Computed values

Calculations on trigonal Cd2MgS3 in P3m1 (-1% biaxial strain in the (0001) plane) with r²SCAN yield a cell parameter a of 4.078 Å, a c of 20.20 Å, a ρ of 3.943 g/cm3, a ⟨d_NN⟩ of 2.494 Å, a shortest S–neighbor distance in the first coordination shell of 2.448 Å and a maximum distance from S to its first-shell neighbors of 2.545 Å.
With r²SCAN+rVV10, we obtain for Hf2Ta2Se2Te5S in Cm a cell parameter a of 13.00 Å, a b of 7.513 Å, a c of 9.218 Å and a cell angle beta (conventional cell) of 134.3 degrees.
Calculations on LiZnP in F-43m with MS2 yield a cell parameter a of 5.685 Å. When it is measured, a = 5.751 Å (powder, X-ray diffraction).
With GGA-PBEsol, we obtain for orthorhombic B2FeNi in Imma a cell parameter a of 2.906 Å, a b of 2.942 Å, a c of 14.51 Å, a ρ of 7.289 g/cm3 and a ⟨d_NN⟩ of 1.934 Å.